crystal	symmetry	system	functional	remark	result	experimental value
Hf2TaC3	P-3m1, trigonal	-	PET-OMAD-S (machine-learned potential)	-	lowest optical-branch frequency at the BZ center (negative for an imaginary mode) 112.4 1/cm	-
wolframite-type nickel tungsten oxide	-	-	r2SCAN+rVV10	-	density 8.09 g/cc	-
α-dilithium oxide	-	(111) in-plane biaxial strain of +2.4%, no out-of-plane cell relaxation	GW (G0W0 from PBEsol)	-	calculated min. direct gap 7.403 eV	-
Zr3TaNi2	Fmm2	-	DFT (PBE)	-	bulk modulus B 141 GPa	-
UB2O6	C2/c	-	HSE06+D3	-	calculated min. direct gap 4.92 eV; density 5.20 g/cc; energy relative to competing phases -45 meV/atom	density = 5.1 g/cm³ (calculated from X-ray cell, X-ray diffraction)
NiMn4F10	P42/mnm, tetragonal	-	r2SCAN+U	-	highest magnetic moment on any atom 4.26 μB; spontaneous magnetization 0.00 T; min(E_non-FM) − EFM -22 meV per magnetic atom	-
Nb3Re3AlSi2	P-62m, hexagonal	-	DFT (PBE)	-	density 11.12 g/cc; energy relative to competing phases 60 meV/atom; E_coh per atom 6.75 eV atom⁻¹; DOS at EF 0.74 per eV per atom	-
PdPtAg2Cd4	P4/mmm	-	r2SCAN+rVV10	-	heat of formation -0.25 eV atom⁻¹	-
NaZr2TiF11	C2/m, monoclinic	-	r2SCAN meta-GGA	-	density 3.49 g/cc	-
zircon-type lutetium vanadate	I41/amd, tetragonal	-	DFT-LDA	-	mean atomic volume 12.2 A^3/atom	volume = 12.80 Å³/atom (298 K, diffraction)
EuPd2AuP	P4/nmm	-	r2SCAN meta-GGA	-	magnetic moment per atom 1.39 Bohr magnetons per atom	-
reidite (zirconium(IV) silicate)	I41/a, tetragonal	(001) face, slab thickness = 8.0 Å	HSE06@PBE	-	calculated min. direct gap 6.237 eV	-
Na5Ni3F18	P312, trigonal	-	r2SCAN+U	-	density 3.29 g/cc; energy relative to competing phases 66 meV/atom; DOS at EF 0.43 per eV per atom	-
Cs2RbLuF6	Fm-3m, cubic	-	r2SCAN+rVV10	-	magnetic moment per atom 0.00 Bohr magnetons per atom	-
ZrCuAl	Imma, orthorhombic	-	r2SCAN meta-GGA	-	mean atomic volume 16.2 A^3/atom	-
actinium oxychloride	P4/nmm, tetragonal	-	r2SCAN meta-GGA	-	magnetic moment per atom 0.00 Bohr magnetons per atom	-
TlPbSbO3	P-1, triclinic	-	r2SCAN+rVV10	-	magnetic moment per atom 0.00 Bohr magnetons per atom	-
TbPb2Bi	P4/mmm	-	r2SCAN+rVV10	-	density 11.27 g/cc; energy relative to competing phases 166 meV/atom; DOS at EF 0.43 per eV per atom	-
ScGaO3	R3m, rhombohedral	-	r2SCAN meta-GGA	without LO-TO splitting	highest phonon wavenumber at q = 0 (without LO–TO splitting) 656 1/cm	-
BaSn2Ge4	Cmcm, orthorhombic	-	r2SCAN+rVV10	-	calculated electronic band gap 0.00 eV	-
rock-salt lithium chloride	-	biaxial ε∥ = -3%, (110) plane	HSE06@PBE	-	calculated electronic band gap 7.78 eV	unstrained LiCl (Fm-3m): band gap = 9.4 eV
NiCoFe4O8	C2/m, monoclinic	transition: Curie	r2SCAN+U fit to orders	-	paramagnetic Curie temperature θp by total-energy mapping of magnetic orders -868 K; magnon bandwidth from energy mapping 135 meV	-
TcAl2	I4/mmm, tetragonal	-	r2SCAN meta-GGA	-	heat of formation -0.45 eV atom⁻¹	-
CsCl-type LaMg	-	-	r2SCAN meta-GGA	-	density 4.30 g/cc; energy relative to competing phases -8 meV/atom; E_coh per atom 2.95 eV atom⁻¹	-